crystal  symmetry  case  functional  result  experiment
lead zirconate titanate 50/50 (Pb₂ZrTiO₆)  #107  (100) slab, 2 O termination above Pb₂ZrTiO₂, from the bulk band edges  HSE06 hybrid DFT  surface electron affinity (EA) 1.86 eV  -
In₃AlN₂As₂  #8  (010) slab, 3.6 Å thick film  r²SCAN+rVV10  surface electron affinity (EA) 3.71 eV  -
InSiTe3  P-31m  (10-11) surface, ending in Te over In, from the bulk band edges  r²SCAN+rVV10  surface electron affinity (EA) 4.72 eV  -
spinel MnSc₂Se₄  -  (110) slab, a half layer of Sc termination above Se, from the bulk band edges  r2SCAN meta-GGA  surface electron affinity (EA) 4.31 eV  -
SrRhTeO₆  #149  (101̄1) slab, O termination above O and Te, from the bulk band edges  HSE06 hybrid DFT  surface electron affinity (EA) 5.35 eV  -
C₂₀H₂₆O₁₆Zn₂  #2  (11̄0) slab, O (out of ZnC₃HO₂) termination above H, C, O, ZnC₃HO (out of ZnC₃HO₂) and CO, from the bulk band edges  HSE06 hybrid DFT  surface electron affinity (EA) 2.84 eV  -
Y₃CuSiS₇  #173  (101̄0) slab, S termination above S and Y, from the bulk band edges  HSE06 hybrid DFT  surface electron affinity (EA) 3.57 eV  -
ZrTi₂Sn₂Se₁₀  #12  2D sheet, 2 monolayers  r²SCAN+D3(BJ)  surface electron affinity (EA) 5.48 eV  -
Na₂Nb₂Se₃S  #156  (112̄0) slab, 5.2 Å thick film  HISS  surface electron affinity (EA) 3.80 eV  -
Ti₂Mn₂CoIrSi₂  #115  (101) slab, 2 Mn termination above 2 Si, from the bulk band edges  HSE06 hybrid DFT  surface electron affinity (EA) 2.32 eV  -
Li₂CoGeS₄  #7  (011) slab, a half layer of Li termination above LiS, from the bulk band edges  HSE06 hybrid DFT  surface electron affinity (EA) 3.48 eV  -
tripotassium phosphide (K₃P)  #194  (101̄1) slab, K termination above 2 K, from the bulk band edges  r²SCAN+rVV10  surface electron affinity (EA) 1.40 eV  -
epsilon-InSe  P-6m2  sheet, 3 layers  r²SCAN+D3(BJ)  surface electron affinity (EA) 4.50 eV  InSe (layered, R3m): surface electron affinity = 4.45 eV (few layers)
Cs4Zn3F10  Cmce  (111) surface, ending in CsF2 over CsF, from the bulk band edges  HSE06 hybrid DFT  surface electron affinity (EA) 0.31 eV  -
Ag2GeSe2S  Cmc21  (110) surface, ending in SeS over Ge, from the bulk band edges  HSE06 hybrid DFT  surface electron affinity (EA) 4.86 eV  -
Hf2SSe3  -  Te substituting for Se (site 1 of 3) in a sheet, 1 in 18  r2SCAN meta-GGA  electron affinity (EA) 4.97 eV  -